Calculated properties

Compound; Space group; System; Functional; Remark; Result; measured
rock-salt LaSe; Fm-3m; -; r²SCAN; -; mean atomic volume 28.5 A^3/atom; volume 27.65 Å³/atom (diffraction)
Sr3Hf2TiO9 (strontium hafnium titanium oxide); P4/mmm; -; r²SCAN; -; calculated minimum direct energy gap 2.618 eV; -
Na3NbSe4; C2; -; r²SCAN+rVV10, at 0 K, by one route; -; spontaneous polarization 32.5 μC/cm2; -
SrPdCd2; Cmcm; -; r²SCAN; -; "spectral width of the hyperbolic region 0.00 eV; C* (CIE L*C*h) 13; perceptual lightness L* 84; a* (redness/greenness) 4; b* 12; smallest principal value of ħω_p 3.60 eV"; -
K2ZrB2O6; R-3m; -; a calculation of effective masses (r²SCAN on HSE06's structure, without spin-orbit coupling); -; "minimum eigenvalue of the hole effective-mass tensor 1.24 m_e; largest principal effective mass of holes 49.03 m_e; vertical energy spacing from the valence band edge to the next band below 0.38 eV; minimum vertical separation between the two lowest conduction bands near the CBM (r2SCAN) 0.72 eV; minimum splitting between the top two valence bands near the VBM 0.32 eV"; -
hexagonal LiO; P63/mmc; -1.5% biaxial strain in the (11-20) plane; PBEsol; -; "lattice constant a 3.095 angstrom; cell parameter along the c axis 7.445 angstrom; density 2.440 g/cm3; average nearest-neighbour interatomic distance 1.771 angstrom; minimum distance from Li to its nearest neighbors 1.944 angstrom; distance from Li to its farthest first-shell neighbor 2.117 angstrom"; unstrained LiO (P63/mmc): a = 3.142, c = 7.65 Å (experimental geometry quoted from Föppl), density 2.31 g/cm³
ZrNI; R-3m; sheet, 2 layers; PET-OMat-S+D3(BJ) (machine-learned potential); -; cleavage energy 0.38 J/m2; -
KVTcO5 (potassium vanadium technetium oxide); P2_1/m; -; r²SCAN+U; -; magnetic moment per atom 0.12 μ_B/atom; -
InSiS; R-3m; -; HSE06; -; calculated bandgap energy 1.93 eV; -
MgCrF6; R-3; -; r²SCAN+U; -; mean atomic volume 12.0 A^3/atom; volume 12.29 Å³/atom (diffraction)
Pd8As (palladium arsenide); Cmmm; -; PBE; -; "density 10.77 g/cm3; energy relative to the most stable decomposition products 9 meV per atom; cohesive energy E_c 3.80 eV/atom; N(E_F) 1.00 per eV per atom"; -
TlAsTe2; R-3m; -; HSE06+D3; -; formation energy -0.11 eV/atom; -
KCd4As3 (potassium cadmium arsenide); R-3m; -; r²SCAN+rVV10; -; "density 5.73 g/cm3; energy relative to the most stable decomposition products -27 meV per atom; cohesive energy E_c 2.26 eV/atom"; -
RbAuSnTe3 (rubidium gold tin telluride); P4cc; -; HSE06; -; calculated bandgap energy 1.47 eV; -
Sr3InN (strontium indium nitride); Pm-3m; -; r²SCAN; -; "density 4.41 g/cm3; cohesive energy E_c 3.12 eV/atom; N(E_F) 0.541 per eV per atom"; -
Ta-Ir-Co compound Ta2IrCo5; Amm2; -3.6% biaxial strain in the (010) plane; PBE; -; mean density of states in a window of roughly ±0.2 eV centred on E_F 0.921 states/eV per atom; -
Ti2NbC2N; I4mm; -; PBEsol; without LO-TO splitting; highest optical phonon frequency at Γ 660 cm-1; -
rutile OsO2; -; +3% biaxial strain in the (001) plane; r²SCAN; -; mean atomic volume 11.0 A^3/atom; unstrained OsO2 (P42/mnm): volume 10.75 Å³/atom (diffraction)
InGaS3; P-3m1; -; G0W0 from r²SCAN; -; calculated G₀W₀ quasiparticle band gap 1.99 eV; InGaS3 (P61): band gap 2.73 eV (imaging spectroscopic ellipsometry)
WCo5P3 (tungsten cobalt phosphide); Amm2; -; r²SCAN; -; formation energy -0.35 eV/atom; -
Ga2BP3; P3m1; -; HSE06; -; calculated minimum direct energy gap 1.727 eV; -
Fe3NiBeSi3 (iron nickel beryllium silicide); R3; -; r²SCAN; -; formation energy -0.30 eV/atom; -
Li2PdGe; F-43m; wavelength: 633, thickness: 10; PBEsol; -; "smallest principal value of ħω_p 7.36 eV; ratio of the two largest principal plasma energies (smaller/larger) 1; photon-energy span of the optically clear window above the lowest-lying plasmon mode 0.00 eV; reflectance at 633 nm 90 %; quasi-static Q_LSPR (−ε_1/ε_2) at 633 nm 5.12; perceptual lightness L* 91"; -
Ti-Nb-Cu compound Ti3Nb2Cu5; P3m1; at 10 GPa; AM05; doubtful: the average over energy may be far from the value at the Fermi level itself, and can even change the other way; mean density of states in a window of roughly ±0.2 eV centred on E_F 0.916 states/eV per atom; -
La-In compound LaIn3; Pm-3m; -; r²SCAN; -; mean atomic volume 27.1 A^3/atom; -
Li2TiBr6 (lithium titanium bromide); P-31m; gap: G0W0; the Bethe-Salpeter equation (on r²SCAN's bands); -; "E_b^BSE (lowest singlet exciton) 0.906 eV; energy difference ΔE between the lowest bright exciton and the lowest singlet state 79 meV; total oscillator strength per unit volume of the lowest-energy bright exciton 0.22 per nm³; oscillator strength f of the lowest-energy bright exciton, maximized over light polarization 0.7 per nm³; exciton singlet–triplet splitting 161.4 meV"; -
face-centered cubic Ag; -; at 20 GPa; PBE+D3(BJ); -; mean atomic volume 14.9 A^3/atom; Ag (Fm-3m) at ambient pressure: volume 17.05 Å³/atom (293 K, diffraction)
Sm-Ag-In compound Sm7Ag33In8; R3m; -; r²SCAN; -; "density 9.42 g/cm3; energy relative to the most stable decomposition products 40 meV per atom; N(E_F) 0.32 per eV per atom"; -
Cs2HgO2 (cesium mercury oxide); I4/mmm; -; r²SCAN+rVV10; -; "mean refractive index change per unit pressure 21.04 10⁻³ per GPa; largest stress-optical coefficient 27.56 per TPa; maximum M_2 (longitudinal acoustic mode) 31.44 10⁻¹⁵ s³/kg; Brillouin figure (n⁷p²/ρv)_max 284 10⁻⁹ m² s/kg"; -
SiC; P3m1; at 5 GPa; Tersoff (force field); -; mean atomic volume 9.9 A^3/atom; SiC (R3m) at ambient pressure: volume 10.35 Å³/atom (diffraction)
HB4O5F3; Pc; -; r²SCAN; -; formation energy -2.52 eV/atom; -
TaZrC2 (tantalum zirconium carbide); P-4m2; -; r²SCAN; -; mean atomic volume 15.1 A^3/atom; -